* Ti3Ge (space group P42/n, #86): DFT-r2SCAN formation enthalpy -0.50 eV/atom
* a-In₂₂.₆Sn₁₂.₆Si₁.₉O₆₂.₉: r²SCAN+rVV10 (remark: a learned potential made the glass) mass density 6.579 g/cm³, modulus of elasticity in tension 109.104 GPa, average cation coordination number 5.641, average bond length 2.109 Å, energy of formation ΔE_f -1.840 eV/atom
* LiSrGa4 (space group P-6m2, #187): DFT-r2SCAN V/N 20.4 Å^3/atom
* Tl2AgSb (space group Amm2, #38), at 1 GPa: DFT-r2SCAN density of states within about 0.2 eV of the Fermi energy 0.307 states/eV per atom, average electron speed at the Fermi level 8.242 10⁵ m/s
* MgPt3Zn2 (space group Cmmm, #65): DFT-r2SCAN Fermi-level density of states g(E_F) in the presence of SOC 0.22 per eV per atom, cohesive energy with SOC 4.04 eV/atom
* CsIn3O5 (space group Pnma, #62): DFT-r2SCAN VB1–VB2 splitting 0.00 eV
* Cr3Ni5 (space group Cmmm): DFT-r2SCAN V/N 11.4 Å^3/atom
* K3Hg(NO2)4(NO3) (space group Pnma, #62): r²SCAN+rVV10 V/N 14.3 Å^3/atom [expt.: volume = 14.87 Å³/atom (diffraction)]
* Ca2ScHfAs4 (space group P2/m): DFT-r2SCAN bulk modulus B 73 GPa
* Se2S (space group P1), -3.6% biaxial strain in the (001) plane: TASK theoretical bandgap energy 2.15 eV
* C14H8N6S2 (space group P-1): r²SCAN+rVV10 electron effective mass at 23° from the normal to the bc plane 4.0 m0, effective mass of electrons at an angle of 15° to the normal of the ab plane 4.8 m0, effective mass m_n* for electrons 18° away from [110] 12 m0
* BaY2F8 (BYF) (space group C2/m, #12): DFT-r2SCAN formation enthalpy -4.43 eV/atom